GGA-PBEsol run on BaMgLi2V2O8 in P-3 finished: elastic constant C33 = 140.8 GPa, elastic constant C44 = 49.04 GPa, ν_H = 0.264, longitudinal sound velocity v_l (polycrystalline) = 6.049 km/s, shear sound speed (polycrystalline) = 3.426 km/s, θ_D^el = 495.2 K
optB86b-vdW run on zirconium tungstate (ZrW2O8) in P2_13 finished: elastic constant C33 = 145 GPa, elastic constant C44 = 25.0 GPa, elastic constant C66 = 25.0 GPa; vs expt.: C44 = 29.4 GPa (0 K, resonant ultrasound)